First-principles data

## rutile MnF2 (P42/mnm)
r²SCAN+U, Reuss's bound at 300 K results
bulk elastic modulus: 92 GPa
lab value: bulk modulus 88 GPa

## GaHgTeI (P3m1, No. 156), 2D form, 1 monolayer
r²SCAN+rVV10 results
formation energy per atom: -0.39 eV atom⁻¹

## PtGeSi (Imm2)
HSE results
formation energy per atom: -0.04 eV atom⁻¹

## Ba2MnNpS5 (Cmc21)
r²SCAN+rVV10 results
energy above hull (E_hull): 7 meV per atom
E_coh per atom: 5.14 eV atom⁻¹
density ρ: 5.13 g cm⁻³
formation energy per atom including spin-orbit coupling: -1.998 eV atom⁻¹

## Pr(ClO3)3·2H2O (P2_12_12_1, No. 19)
r²SCAN+rVV10 results
average Bader volume per Pr atom: 16.2 Å3
average Bader volume per H atom: 2.0 Å3
average Bader volume per Cl atom: 11.6 Å3
average Bader volume per O atom: 15.4 Å3

## SnFe3Sc2 (P6_3/mmc, No. 194)
r²SCAN results
L*: 77
a* value: 1
b*: 1
chroma C*: 1

## ZnBaTe2O7 (Ama2, No. 40)
r²SCAN results
a-axis hole mass mh,a: 0.66 m_0
hole effective mass along [001]: 3.1 m_0
mh* along b: 26 m_0

## Tl2CuAgS4 (I-42m, No. 121)
HSE results
calculated Eg: 0.22 eV